rhombohedral ordered K0.5Na0.5SrBr3 [R3, No. 146]
functional: DD-r²SCANH
theoretical band gap: 7.44 eV

trigonal TaVSiC3 [P3m1, No. 156], uniaxial strain ∥ [1-100]: +1%, transverse dimensions constant
functional: HSE06
density of states within about 0.2 eV of the Fermi level: 0.315 states/eV per atom

BaCu2Si2O7 [Pnma], (011) surface, ending in O over O and Si, from the bulk band edges
functional: HSE06
surface ionization energy: 7.54 eV

orthorhombic Sc7As2Te2 [Imm2, No. 44]
functional: r2SCAN
field gradient Vzz (As): -7.26 ×10²¹ V/m²
field gradient's asymmetry (As): 0.60
quadrupole coupling size (As): 54.6 MHz
highest NQR line (As): 28.9 MHz

tetragonal Al9NbTi2 [I4/mmm, No. 139], point defect Sc_Ti, 1 out of 8
functional: TM
remark: doubtful: it includes the strain energy of another functional's geometry
substitution energy: 0.38 eV

cubic IrHfSb [F-43m, No. 216], lattice fixed to that of TiIrSb
functional: r2SCAN
lowest optical phonon at the zone centre (negative if imaginary): 187.2 cm⁻¹

tetragonal TcTlCsFCl5 [P4mm, No. 99]
functional: SCAN+rVV10
remark: doubtful: it includes the strain energy of another functional's geometry
energy relative to the Imm2 order: -11.61 meV/atom

tetragonal Cd3Rb4Br10 [I4/mmm, No. 139]
functional: r²SCAN+rVV10
formation energy: -1.49 eV/atom

amorphous Co78Hf14Nb8
functional: r2SCAN
remark: a learned potential made the glass
density: 10.2 g/cm³

ZrO2(11-1) [P21/c] deposited on Li2Te(110) [Fm-3m]
functional: r²SCAN+rVV10
work of separation: 0.608 J/m²
shortest distance across: 1.82 Å
interface dipole: -0.194 eV

triclinic Hf15SiO32 [P1, No. 1]
functional: r2SCAN
volume: 11.4 Å³/atom

orthorhombic V2O3 [Ibca, No. 73]
functional: r²SCAN+U
remark: the magnetic order is undecided
largest atomic moment: 1.54 μB
magnetisation: 0.00 T
lead of parallel spins over the best other order: -1.4 meV per magnetic atom
experiment: V2O3 (C2/c): ordered moment 1.2 μB (for V, neutron diffraction)

monoclinic C3ClN [P21/m, No. 11], under 1.5 GPa
functional: r²SCAN+D3(BJ)
volume: 15.4 Å³/atom

monoclinic Cd2HgS3 [Cc, No. 9], point defect Cd_i, defect formation energy minimized over growth conditions
functional: r²SCAN+rVV10 with HSE06 band edges
remark: further charges may be stable
formation energy with Fermi level at valence band top (charge +2): -0.49 eV
formation energy with Fermi level at valence band top (charge +1): 0.99 eV
formation energy with Fermi level at valence band top (charge 0): 2.50 eV

tetragonal Cu2AgSbS4 [I-42m, No. 121], point defect V_S, defect formation energy minimized over growth conditions
functional: r²SCAN with HSE06 band edges
remark: further charges may be stable
formation energy with Fermi level in mid gap: 0.65 eV

rhombohedral SnCoO3 [R3c, No. 161]
functional: r²SCAN+U and PBEsol+U
largest shear thickness coupling k2: 0.1 %
largest clamped film e31f: 0.28 C/m²
largest harvesting figure: 0.67 GPa